Mn₅SnO₁₂ (No. 12) / r2SCAN+U+rVV10 / computed band gap with spin-orbit coupling: 1.94 eV
MgHf3Zr4N8 (R-3m) / r²SCAN / computed band gap with spin-orbit coupling: 0.00 eV
Ag₂BiO₃ (No. 52) / r²SCAN / computed band gap with spin-orbit coupling: 0.00 eV [measured: Ag2BiO3 (orthorhombic Pnn2): band gap = 1.25 eV (ceramic, spectroscopic ellipsometry)]
K4NaPu3O12 (C2/m) / r2SCAN+U / computed band gap with spin-orbit coupling: 0.82 eV
Hf₄Ru₃Ir (No. 139) / r²SCAN / computed band gap with spin-orbit coupling: 0.00 eV
Mn6RuIr (P4/m) / r²SCAN / computed band gap with spin-orbit coupling: 0.00 eV
Bi₈Rh₈O₂₇ (No. 160) / HSE / computed band gap with spin-orbit coupling: 0.00 eV
Ba₄SnBi₄ (No. 137) / r2SCAN+rVV10 / computed band gap with spin-orbit coupling: 0.00 eV
La₄FeBi₂ (No. 139) / r2SCAN+rVV10 / computed band gap with spin-orbit coupling: 0.00 eV
Y₃Hf₃TaN₈ (No. 166) / HSE / computed band gap with spin-orbit coupling: 0.00 eV
Au₃InGaSb (No. 11) / HSE / computed band gap with spin-orbit coupling: 0.00 eV
Y₆Bi₃SbAs₂ (No. 12) / HSE / computed band gap with spin-orbit coupling: 0.00 eV
Eu2PI (R-3m) / r2SCAN+rVV10 / computed band gap with spin-orbit coupling: 0.00 eV
Sn₃S₄ (No. 166) / HSE / computed band gap with spin-orbit coupling: 0.00 eV
MnHf3N4 (I4/mmm) / r²SCAN / computed band gap with spin-orbit coupling: 0.00 eV
La₂Y₂Pb₂C (No. 139) / HSE / computed band gap with spin-orbit coupling: 0.00 eV